Crystal, Symmetry, Functional, Remark, Result, measured
Ti2CoIn, F-43m, r²SCAN, doubtful, lowest optical-branch frequency at the BZ center (negative for an imaginary mode) 157.3 1/cm, -
La3Pt8Sb, R3m, r²SCAN, -, ε_2 at 0.5 eV excluding the intraband (Drude) term 64; ε_2 at 0.75 eV excluding the intraband (Drude) term 57; ε_2 at 1 eV excluding the intraband (Drude) term 23; ε_2 at 1.25 eV excluding the intraband (Drude) term 25; ε_2 at 1.5 eV excluding the intraband (Drude) term 21; ε_2 at 2 eV excluding the intraband (Drude) term 23, -
alpha-Fe2O3, No. 167, revPBE+D3, -, Fe spin moment 3.35 μ_B, ordered moment = 4.6 μB (for Fe)
SrV4O10, No. 2, r²SCAN+U shifted to the HSE06 gap, -, static refractive index n(0) 2.23; high-frequency dielectric constant 4.96; RI at 589 nm 2.43; long-wavelength refractive-index anisotropy 0.213; optical birefringence at 589 nm 0.459; optical absorption edge at 1 μm⁻¹ (direct transitions only) 2.53 eV, -